First-principles data

Formula, Functional, Orientation-averaged linear thermal expansion coefficient αL(300 K) [ppm/°C], Gruneisen gamma at room temperature, Cp at room temperature [J/(mol K)], Entropy S at T = 298.15 K [J/(mol K)], measured
face-centered cubic Ti, PBEsol, 8.009, 1.110, 25.05, 34.74, "Ti (P63/mmc): Grüneisen parameter = 1.18 (at normal volume (V/V0 = 1)), standard entropy = 30.63 J/(mol K) (298.15 K); Ti (hcp, P63/mmc): heat capacity = 26 J/(mol K); Ti (phase not stated): linear thermal expansion coefficient = 8.6 10⁻⁶/K (nominal average value)"
niningerite (MgS), PET-OMAD-S (machine-learned potential), 19.71, 1.971, 46.70, 50.84, "linear thermal expansion coefficient = 14.6 10⁻⁶/K (cubic), heat capacity = 45.6 J/(mol K) (298.15 K, evaluated compilation), standard entropy = 50.33 J/(mol K) (298.15 K)"